With r2SCAN meta-GGA, we obtain for Na2Sc6S9 (P-31m) a volume of 20.4 Å^3/atom.
Calculations on Ti4CoCu8Al3 (P4/mmm) (at 4 GPa) with DFT (PBEsol) yield a volume of 12.8 Å^3/atom.
Calculations on GdRhI (P-3m1) with r2SCAN+rVV10 yield a volume of 29.1 Å^3/atom.
Calculations on TmCo2Ge2 (I4/mmm) with r2SCAN meta-GGA yield a volume of 15.3 Å^3/atom.
Calculations on Y6Ag5Ge (Cmmm) with r2SCAN meta-GGA yield a volume of 23.6 Å^3/atom.
With r2SCAN meta-GGA, we obtain for K2TlBi2F10 (Pmmm) a volume of 16.4 Å^3/atom.
Calculations on orthorhombic BeSiN2 with r2SCAN meta-GGA yield a volume of 8.4 Å^3/atom. In experiments on BeSiN2 (Pna21), the volume is 8.36 Å³/atom (diffraction).
With DFT (PBEsol), we obtain for MgVCl6 (R-3) a volume of 21.3 Å^3/atom.